DFT results

According to r2SCAN+rVV10, IrHBr4 (C2/c) has a mean Ir Bader volume of 16.5 Å3, a mean H Bader volume of 3.9 Å3 and a mean Br Bader volume of 31.6 Å3.
According to DFT (PBEsol), Bi substituting for Ca (site 3 of 3) in Ca5ZnO6 (C2/m) (1 in 20) has a substitution energy of 6.16 eV.
At the DFT (PBEsol) level, Pb at the Pd position in PdBa6N (C2/m) (16.7% Pb-doped) shows a N(E) within ~0.4 eV of E_F of 1.076 states/eV per atom.
According to r2SCAN with HSE06 band edges, P at the Si position in 10H-silicon carbide (P3m1) (1c site (2/3, 1/3, 0.7), most favorable growth conditions for the defect) has an E_form at the VBM (q = +1) of -1.37 eV and an E_form at the VBM (q = 0) of 1.47 eV.
At the r2SCAN meta-GGA level, AlNb2C MAX phase shows a per cent change in a-axis length for a unit-cell volume change of 1 per cent of 0.33 and a percent change in lattice parameter c per 1% change in volume of 0.33.
According to r2SCAN + SOC, SnPdCa2O6 (P21/c) has a SOC-induced valence-band spin splitting of 0.00 meV, a linear spin-splitting coefficient for holes of 0.00 eV Å, a SOC-induced conduction-band spin splitting of 0.00 meV and a CB spin-splitting coefficient α of 0.00 eV Å.
According to PBEsol ΔSCF, scaled to measurement, CaYBO6C (P2/c) (site: Ca) has an estimated lowest 4f→5d absorption energy of Ce³⁺ of 3.49 eV.
At the r2SCAN + SOC level, La6BO6N3 (Cmcm) (remark: The undoped crystal's own electrons and holes change the coefficient by 10 μV/K or more up to 10¹⁸ per cm³ at 900 K, and the second set's often at heavier doping and lower temperature too. Those values hang on the gap, and on giving electrons and holes the same relaxation time. r2SCAN usually makes a gap too narrow. HSE06 gives these bands a gap of 2.02 eV) shows an intrinsic Seebeck coefficient along the a axis at 900 K of -325 uV/K, a thermopower S (undoped, b direction, 900 K) of -780 uV/K and a Seebeck tensor component S_cc at 900 K without doping of -848 uV/K.
According to r2SCAN+rVV10 with HSE06 band edges, the cubic BaZrO3(100)/cubic CaO(100) heterojunction has a valence band lineup (film measured from the substrate) of -0.390 eV and a conduction band lineup (film measured from the substrate) of -1.02 eV.
According to PET-OMat-S (machine-learned potential), ZnSnPb2Te4 (Pm) has a ΔE_f of -0.29 eV per atom.
According to DFT (PBEsol), AuRb2As (Cmcm) has a lowest ω_opt(Γ) (< 0 if imaginary) of 41.14 1/cm.
According to r2SCAN meta-GGA, AgSrSeF (P4/nmm) has a Se-site V_zz of 8.84 ×10²¹ V/m², a η_Q(Se) of 0.00, a F-site V_zz of 0.151 ×10²¹ V/m² and a η_Q(F) of 0.00.